Computed values

When unstrained AlAgSe2 (I-42d) is measured, the band gap is 2.5 eV. Within PBEsol+D3(BJ), chalcopyrite AlAgSe2 (No. 122) (under uniaxial strain of +2% in the [100] direction, other dimensions fixed) is found to have a theoretical lowest direct bandgap of 1.056 eV.